Simulation summary

Zr$_{2}$InN [P6$_{3}$/mmc, #194] (+0.75% strain applied along the [0001] axis) was studied in hybrid DFT (HSE06), where its lowest optical phonon at the zone centre (negative if imaginary) equals 65.32 cm⁻¹.

Within r2SCAN+rVV10, Ba$_{2}$InO$_{3}$I [P4/nmm, #129] is found to have an electron effective mass of 0.39 electron masses.

platinum monoboride [I4/mmm, #139] was studied in PET-OMat-S (machine-learned potential), where its volume equals 14.0 Å³ per atom. Experimentally, PtB (P63/mmc) has a volume of 9.91 Å³/atom (diffraction).

Within DFT (r2SCAN), CuMnCrS4 [Imma] is found to have a states at the Fermi level of 0.19 per eV per atom.

SrCa2SnN [P4/mmm] was studied in r2SCAN+rVV10, where its interband ε2 (3 eV) equals 5.5 and its interband ε2 (5 eV) equals 5.4.

N on O's site in SrHfSi3O9 [P-6c2] (site 6k at 0.42 0.29 0.25, in the growth that favours it most) was studied in r2SCAN with HSE06 band edges (remark: further charges may be stable), where its formation energy with Fermi level in mid gap equals 1.85 eV.

Within DFT (r2SCAN), VIrCo [P6$_{3}$/mmc, #194] (+1.5% (0001) biaxial strain, out-of-plane dimension fixed) is found to have a lowest optical phonon at the zone centre (negative if imaginary) of 107.2 cm⁻¹.

chalcopyrite magnesium silicon nitride [I$\bar{4}$2d, #122] was studied in SOGGA, where its lowest optical phonon at the zone centre (negative if imaginary) equals 288.7 cm⁻¹.

orthorhombic strontium zirconate [Pnma, #62] was studied in r2SCAN+rVV10, where its formation energy equals -3.66 eV per atom. Measurements on it find a formation enthalpy of -1778.2 kJ/mol (298 K).

TiNb$_{2}$Mn$_{3}$ [P4/mmm, #123] (ε = +1% along [100], all other strain components zero) was studied in DFT (r2SCAN) (remark: without LO-TO splitting), where its highest zone-center phonon equals 301 cm⁻¹.

vanadium(III) fluoride [R$\bar{3}$c, #167] was studied in DFT (r2SCAN), where its magnetic moment equals 0.50 μB per atom.

AuAg$_{3}$ [Pmm2, #25] was studied in AM05, where its formation energy equals -0.03 eV per atom.

Within r2SCAN+rVV10, a film of cubic Ag (111) on rhombohedral Cr$_{2}$O$_{3}$ (0001) is found to have a shortest distance across of 2.79 Å and an interface dipole of 0.956 eV.

Within hybrid DFT (HSE06), Fr2AuCl5 [P4/mmm] (remark: doubtful: it relaxed to a cell whose proportions differ from the given one's by over 8%) is found to have a lowest optical phonon at the zone centre (negative if imaginary) of 16.13 cm⁻¹.

Within DFT (r2SCAN), Ca$_{3}$OSe$_{2}$ [C2/c, #15] is found to have an elastic constant (C46) of -2.4 GPa.

Sr$_{4}$Pb$_{3}$SnTe$_{8}$ [R$\bar{3}$m, #166] was studied in r2SCAN+rVV10, where its energy above hull equals 36 meV/atom, its cohesive energy equals 3.74 eV/atom, its density equals 6.16 g/cm³ and its formation energy with spin-orbit coupling equals -1.158 eV/atom.